Calculated properties

Formula, Space group, System, expt., Method, Remark, Result
Fe3W, "Immm, No. 71", -, -, DFT (r2SCAN), -, interband ε2 (3 eV) 20; interband ε2 (5 eV) 12
Sn3Rh2Ba3, "Cmcm, No. 63", -, -, DFT (r2SCAN), -, colour CIELAB (L*) 72; colour CIELAB (a*) 4; colour CIELAB (b*) 3; colour CIELAB (C*) 5
BiPd6La, "P4/mmm, No. 123", -, -, DFT-PBEsol, -, density of states within about 0.2 eV of the Fermi level 0.288 states/eV per atom; shear modulus (Hill average) 49.56 GPa; Young's modulus (Hill average) 133.2 GPa; elastic constant C11 198.1 GPa; elastic constant C12 108.2 GPa; elastic constant C13 118.7 GPa
Ba2MgGa2As4, C2/m, -, -, r²SCAN+rVV10, -, hole mass (at 6° from c) 0.22 m_e; hole mass (at 6° from the normal to the bc plane) 3.3 m_e; hole mass (along b) 4.4 m_e
ordered Ga0.75Al0.25As, "P3m1, No. 156", "N dopant on an As site (site 6 of 8), 1 in 24", -, DFT (r2SCAN), -, substitution energy 0.88 eV
YSrF5, "C2/c, No. 15", H interstitial, -, DD-RSH-CAM, -, transition level above valence band (+1/-1) 9.03 eV; transition level below conduction band (+1/-1) 4.15 eV
Mn12N5, P-31m, -, -, DFT (r2SCAN), -, formation energy -0.40 eV/atom
AgCuZnSiSe4, I-4, -, -, DFT-PBEsol, -, lowest optical phonon at the zone centre (negative if imaginary) 42.11 cm⁻¹
InNiAtO6, "P4_2nm, No. 102", -, -, r²SCAN+U, -, "sizes of spin moments (with spin-orbit coupling, Ni) 1.67 μB"
thallium zinc phosphate (TlZnPO4), "P2_1, No. 4", -, -, DFT (r2SCAN), -, largest Pockels coefficient 1.91 pm/V; largest n3r 11.4 pm/V; largest n3r over the permittivity along the field 0.85 pm/V
Rb2MnI4, P21/m, -, -, r²SCAN+U+rVV10 shifted to the HSE06 gap, -, refractive index at long wavelengths 1.83; electronic permittivity 3.34; refractive index at 589 nm 1.88; birefringence at long wavelengths 0.013; birefringence at 589 nm 0.012; Abbe number 23
ordered Mg0.5Cd0.5Se, "Pna2_1, No. 33", -, -, DD-r²SCANH with spin-orbit coupling, -, theoretical band gap 3.17 eV
monoclinic magnesium tungsten oxide, -, -, "bulk modulus 160 GPa (wolframite, powder, high-pressure x-ray diffraction)", "revPBE, under hydrostatic pressure", -, bulk modulus 119 GPa
quicklime (CaO), -, -, "bulk modulus 111 GPa (halite, static compression)", DFT (LDA), -, bulk modulus 128 GPa
Sr2PaO4, Pbam, -, -, DFT (r2SCAN), -, nearest neighbours (Pa–O) 2.20 Å; nearest neighbours (Sr–O) 2.50 Å
YRh2/SiGe(100) Schottky junction, -, -, -, r²SCAN with HSE06 band edges, this method failed its lab check, electron barrier 0.37 eV; hole barrier 0.67 eV
Zr2SnS2Se4, P3m1, -, -, HSE06+D3(BJ), -, volume 23.1 Å³/atom
Al2Y6O, "Fm-3m, No. 225", -, -, DFT (r2SCAN), -, vibrational free energy (50 K) 28 meV/atom; vibrational free energy (100 K) 24 meV/atom; vibrational free energy (200 K) 2 meV/atom; vibrational free energy (298 K) -30 meV/atom; vibrational free energy (600 K) -172 meV/atom; vibrational free energy (1000 K) -420 meV/atom
ordered Cd0.25Zn0.75O, "Amm2, No. 38", -, -, AM05, -, hole mass (harmonic mean over directions) 0.259 m_e
niobium arsenide (NbAs), "I4_1md, No. 109", -, -, CHGNet 0.3.0 (machine-learned potential), -, lowest optical phonon at the zone centre (negative if imaginary) 83.58 cm⁻¹
NiZr2P2, "P6_3/mmc, No. 194", electron carriers, -, r²SCAN + SOC, "The undoped crystal's own electrons and holes change the coefficient by 10 μV/K or more up to 10²¹ per cm³ at 300 K, up to 10²¹ at 600 K and up to 10²¹ at 900 K, and the second set's often at heavier doping and lower temperature too. Those values hang on the overlap, and on giving electrons and holes the same relaxation time. r2SCAN can close a real gap. HSE06 gives these bands no gap", highest power factor over relaxation time (300 K) 5.8 ×10¹⁰ W/(m K² s); highest power factor over relaxation time (600 K) 17 ×10¹⁰ W/(m K² s); highest power factor over relaxation time (900 K) 27 ×10¹⁰ W/(m K² s)
AlTaTiC, "P6_3mc, No. 186", -, -, DFT (r2SCAN), -, states at the Fermi level 0.32 per eV per atom
Y4Fe2Ga5, P2/m, -, -, DFT (r2SCAN), -, elastic constant (C11) 119 GPa; elastic constant (C12) 53.7 GPa; elastic constant (C13) 52.6 GPa; elastic constant (C22) 96.5 GPa; elastic constant (C23) 61.5 GPa; elastic constant (C33) 99.4 GPa
AlZnCoBa, "R3m, No. 160", -, -, GAM, -, formation energy 0.33 eV/atom
Si0.375Ge0.625/Si0.53125Ge0.46875 heterojunction on Si(001), -, -, -, HSE06 + SOC, -, electron barrier from the first layer into the second -0.062 eV; hole barrier from the first layer into the second 0.169 eV; theoretical first layer's gap 0.693 eV; theoretical second layer's gap 0.799 eV
cubic LaNi2(111) on bcc W(111), -, -, -, r²SCAN+rVV10, -, work of separation 3.39 J/m²; shortest distance across 2.57 Å; contact potential -1.53 eV
Na2HgTe2, I4/mmm, -, -, DFT-PBEsol, -, extinction coefficient at 193 nm 1.627
Cu4TeSeS2, "I-4, No. 82", -, -, DFT (r2SCAN), -, states at the Fermi level 0.71 per eV per atom
tetragonal Ba2SnO4(001)/anti-Ruddlesden-Popper Ca4P2O(001) interface, -, -, -, r²SCAN+rVV10 with HSE06 band edges, -, valence offset (film less substrate) -2.71 eV; conduction offset (film less substrate) -0.325 eV
CuSO4, P21/m, -, -, r²SCAN+rVV10, -, electron effective mass 20.00 m_e
BeAlCrSe4, Imma, (211) surface, -, DFT (r2SCAN), may be polar, surface energy 0.64 J/m2
NpNa2K2O4, "C2/m, No. 12", -, -, DFT (r2SCAN), -, electron effective mass 0.84 m_e